Computed values

According to r²SCAN+rVV10, ZrSe₃(001) with a Zn(0001) overlayer has a shortest distance across the interface of 2.69 angstrom and an interface dipole (ID) of -0.82 eV.
According to r²SCAN+SOC, holes in SiAs₂Te₄ [#166] (remark: The undoped crystal's own electrons and holes change the coefficient by 10 μV/K or more up to 10²⁰ per cm³ at 300 K, up to 10²⁰ at 600 K and up to 10²¹ at 900 K, and the second set's often at heavier doping and lower temperature too. Those values, of which some even have their sign reversed, hang on the overlap, and on giving electrons and holes the same relaxation time. r2SCAN can close a real gap. HSE06 gives these bands a gap of 0.02 eV) has a Seebeck coefficient α for a doping density of 1e+20/cm³ at room temperature of 92 uV/K and a Seebeck coefficient α for a doping density of 1e+21/cm³ at room temperature of 36 uV/K.
At the r2SCAN meta-GGA level, Sr2Pd3ZnGa4 [P-4m2] (remark: metallic, and in good metals electrons carry most of the heat) shows a Pugh's ductility index (B/G) of 3.89, a compressional wave velocity of 3.94 km s⁻¹, a transverse wave speed cT of 1.73 km s⁻¹, an average acoustic velocity of 1.95 km s⁻¹, a Debye characteristic temperature of 214 K and a minimum phonon thermal conductivity of 0.56 W/m·K.
At the HSE06 hybrid DFT level, SrGa3Al9O19 [P63/mmc] shows a computed minimum direct band gap of 5.32 eV and a computed SOC-corrected band gap of 5.32 eV.
According to r2SCAN meta-GGA, Nb₁₁Mo [#65] has a stiffness coefficient c11 of 209 GPa, a stiffness coefficient c12 of 188 GPa, a stiffness coefficient c13 of 145 GPa, a stiffness coefficient c22 of 211 GPa, a stiffness coefficient c23 of 142 GPa and a stiffness coefficient c33 of 258 GPa.
At the r²SCAN+rVV10 level, RbGeBr₃ [#33] shows an averaged Rb self-IFC of 22 N/m, an averaged Ge self-IFC of 94 N/m and an averaged Br self-IFC of 43 N/m.
At the r²SCAN+rVV10 level, InBi₉Sb₂ [#164] shows a heat of formation of 0.04 eV atom⁻¹.
According to r²SCAN+U+rVV10, AlVCl6 [C2/c] has a Néel temperature TN of 1.5 K, a TMF of 3.3 K and an asymptotic Curie temperature of -3.7 K.
According to r2SCAN meta-GGA, TaPd₄Au₃ [#12] has an absorptive part of the interband relative permittivity at 3 eV of 17 and an absorptive part of the interband relative permittivity at 5 eV of 7.0.
At the r2SCAN meta-GGA level, Mg₅Hg₃ [#193] shows a L* value of 91, a CIELAB a* of 0.00, a color parameter b* of -1 and a C* (CIELAB color) of 1.
At the r2SCAN meta-GGA level, Sr₂Sc₂O₅ [#12] shows a centre wavenumber of the strongest Raman band of 605 1/cm, an area percentage of the strongest Raman peak of 25, a differential Raman cross section per unit volume of the strongest line of 98 ×10⁻⁹ per cm per sr, a Raman efficiency summed over all modes of 390 ×10⁻⁹ per cm per sr and a directionally averaged high-frequency permittivity of 3.73.
At the r²SCAN+U level, Tl5Ce2F12 [C2/m] shows a magnitude of the Ce spin magnetic moment with spin-orbit coupling of 0.47 Bohr magnetons and a total spin magnetization with SOC of 0.97 μB per formula unit.
According to r²SCAN+U, PuO3 [Pm-3m] has a magnetization M of 0.00 μ_B/atom.
According to r2SCAN meta-GGA, Y2NiAuC [P4/mmm] has a bulk modulus B0 of 118 GPa.
According to r²SCAN+rVV10, LaAs [#221] has a volume per atom of 25.9 Å³/atom. Experimentally, LaAs (Fm-3m) has a volume of 29.09 Å³/atom (diffraction).
According to r2SCAN meta-GGA, β-NaN₃ has a formation energy relative to the convex hull of 0.0 meV/atom, a cohesive energy of 3.99 eV atom⁻¹ and a ρ of 1.88 g/cm³. In the lab, it shows a density of 1.8 g/cm³.
According to r²SCAN+rVV10, C₁₈H₂₈CoF₆O₆ [#2] has a volume per atom of 8.8 Å³/atom.
According to r2SCAN meta-GGA, Ta₂Co [#140] has an rms vibrational amplitude of tantalum along a single axis at T = 298 K of 0.063 angstrom and an rms vibrational amplitude of cobalt along a single axis at T = 298 K of 0.064 angstrom.
At the r²SCAN with HSE06 band edges level, a vacancy on the O sublattice (V_{O}) in Sr₃O(CO₄) [#140] (Wyckoff 16l, x/a = 0.12, y/b = 0.62, z/c = 0.33) (remark: further charges may be stable) shows an E_ZPL (hole capture, initial charge +1) of 3.37 eV, an average phonon energy ⟨ħω⟩ for hole trapping at a defect of charge +1 of 92 meV, a classical barrier height Eb for nonradiative h⁺ capture at q = +1 of 0.18 eV and an emission FWHM at room temperature for hole capture in charge state +1 of 1.07 eV.
According to r²SCAN+rVV10, RbZrCl₅ [#15] has a formation energy relative to the convex hull of 73 meV/atom, a cohesive energy of 4.12 eV atom⁻¹ and a ρ of 2.91 g/cm³.
According to r2SCAN meta-GGA, Sr₂Pd₆AlAs [#166] has a reflectance at 450 nm of 49 %, a reflectance at 550 nm of 51 %, a reflectance at 633 nm of 51 % and a reflectance at 650 nm of 52 %.
At the r²SCAN+SOC level, electrons in BaCu₂SiTe₄ [#23] (remark: The undoped crystal's own electrons and holes change the coefficient by 10 μV/K or more up to 10¹⁸ per cm³ at 300 K, up to 10¹⁹ at 600 K and up to 10¹⁹ at 900 K, and the second set's often at heavier doping and lower temperature too. Those values hang on the gap, and on giving electrons and holes the same relaxation time. r2SCAN usually makes a gap too narrow. HSE06 gives these bands a gap of 0.59 eV) shows a Seebeck coefficient α for a doping density of 1e+18/cm³ at 600 K of -49 uV/K, a Seebeck coefficient α for a doping density of 1e+19/cm³ at 600 K of -134 uV/K and a Seebeck coefficient α for a doping density of 1e+20/cm³ at 600 K of -91 uV/K.
At the r²SCAN with HSE06 band edges level, TaNi₂Ga on 6H-SiC(0001) (remark: this method failed its lab check) shows an n-SBH of 0.62 eV and a p-SBH of 2.29 eV.
According to r2SCAN meta-GGA, the 99Ru Mössbauer spectrum of Ca₂RuIrSi₂ [#115] has a Ru isomer shift δ (vs. Ru metal) of -0.36 mm/s, a Ru quadrupole coupling constant of 0.37 mm/s, a Vzz(Ru) of 4.83 ×10²¹ V/m² and an EFG asymmetry (Ru) of 0.00.